Simulation summary

When rhombohedral lanthanum ferrite (#167) (under biaxial strain of -2.4% in the (0001) plane) is calculated with r2SCAN, the volume per atom is 12 Å3/atom. Measurements on unstrained LaFeO3 (Pnma) find a volume of 12.11 Å³/atom (diffraction).
We ran rVV10 on Ca2 Hg1 I4 (#166) and found that its volume per atom is 40 Å3/atom.
When Ca1 O4 P2 (#139) is calculated with r2SCAN, the volume per atom is 12 Å3/atom.
When Al4 La17 N33 Si9 (#216) is calculated with r2SCAN, the volume per atom is 14 Å3/atom.
When Eu1 K1 O12 P4 (#4) is calculated with r2SCAN, the volume per atom is 13 Å3/atom. Experiment gives Eu1 K1 O12 P4 (P21/c) a volume of 13.45 Å³/atom (296 K, diffraction).
When As1 Br1 Ga1 H1 (#156) is calculated with HSE06+D3, the volume per atom is 22 Å3/atom.
When As1 P3 Sc5 (#8) is calculated with HSE06, the volume per atom is 21 Å3/atom.
We ran r2SCAN-L on Ga1 La1 Pd4 (#65) and found that its volume per atom is 18 Å3/atom.